Simulation summary

According to PET-MAD, harmonic, on a structure that the potential relaxed and DFT didn't, CuGe$_3$ (P$\bar{3}$m1, #164) has a ratio of the lowest phonon gap's upper edge to its lower (1 if there is no gap) by a learned potential of 1, a zero-point energy by a learned potential of 33.0 meV per atom and a vibrational entropy at 298 K by a learned potential of 133.2 J/(mol K).
At the r2SCAN+rVV10 level, Y4SnBi2 (I-42d) shows an energy above hull of 48 meV/atom, a cohesive energy of 4.66 eV/atom, a states at Fermi level of 0.40 per eV per atom, an unenhanced Sommerfeld coefficient of 6.58 mJ/(mol K²), a density of 7.31 g/cm³ and a formation energy with spin-orbit coupling of -0.936 eV/atom.
Measurements on Cd0.5Te0.5 (alloy, F-43m) find a heat capacity of 25.08 J/(mol K) (298 K, handbook value). At the a learned potential, quasi-harmonic to first order, at constant pressure, on a structure that the potential relaxed and DFT didn't level, wurtzite CdTe (P63mc) shows a heat capacity at constant pressure at 300 K by a learned potential of 48.8 J/(mol K).
At the r2SCAN level, Sn$_4$CuPt$_3$Y$_2$ (P$\bar{4}$m2, #115) shows an energy above hull of 98 meV/atom, a cohesive energy of 4.97 eV/atom, a states at Fermi level of 0.38 per eV per atom, an unenhanced Sommerfeld coefficient of 9.0 mJ/(mol K²), a density of 10.1 g/cm³ and a formation energy with spin-orbit coupling of -0.726 eV/atom.
According to PBEsol+DMFT, Ti4SnC2Se (P-6m2) (at 5 GPa) has an electronic heat capacity coefficient γ of 8.704 mJ/(mol K²).
At the r2SCAN level, CrCeB$_4$ (Pbam, #55) shows an energy above hull of 0.0 meV/atom, a cohesive energy of 5.96 eV/atom, a states at Fermi level of 0.62 per eV per atom, an unenhanced Sommerfeld coefficient of 8.82 mJ/(mol K²) and a density of 6.35 g/cm³.
According to r2SCAN+rVV10, Nb$_3$MnSe$_8$ (P$\bar{6}$m2, #187) has an energy above hull of 32 meV/atom, a cohesive energy of 4.68 eV/atom, a states at Fermi level of 0.35 per eV per atom, an unenhanced Sommerfeld coefficient of 9.7 mJ/(mol K²) and a density of 6.08 g/cm³.
At the r2SCAN level, Ir$_3$Mg$_3$Si$_8$ (F$\bar{4}$3m, #216) shows a vibrational entropy (50 K) of 18 J/(mol K), a vibrational entropy (100 K) of 87 J/(mol K), a vibrational entropy (200 K) of 234 J/(mol K), a vibrational entropy (298 K) of 349 J/(mol K), a vibrational entropy (600 K) of 577 J/(mol K) and a vibrational entropy (1000 K) of 750 J/(mol K).
According to r2SCAN, La2CuAu (Pmn21) has an energy above hull of 12 meV/atom, a cohesive energy of 4.32 eV/atom, a states at Fermi level of 0.53 per eV per atom, an unenhanced Sommerfeld coefficient of 4.96 mJ/(mol K²), a density of 8.46 g/cm³ and a formation energy with spin-orbit coupling of -0.541 eV/atom.
At the r2SCAN level, CoFe$_7$ (Im$\bar{3}$m, #229) shows an energy above hull of 8 meV/atom, a cohesive energy of 4.73 eV/atom, a states at Fermi level of 0.74 per eV per atom, an unenhanced Sommerfeld coefficient of 14.08 mJ/(mol K²) and a density of 8.09 g/cm³.
According to r2SCAN, Ti4TaFe5 (P4/mmm) has an energy above hull of 26 meV/atom, a cohesive energy of 5.18 eV/atom, a states at Fermi level of 0.41 per eV per atom, an unenhanced Sommerfeld coefficient of 9.6 mJ/(mol K²), a density of 8.27 g/cm³ and a formation energy with spin-orbit coupling of -0.180 eV/atom.
According to r2SCAN, harmonic, at constant volume, NbBa$_2$O$_4$ (P4/mmm, #123) has a harmonic heat capacity at 298 K by r2SCAN of 147.7 J/(mol K).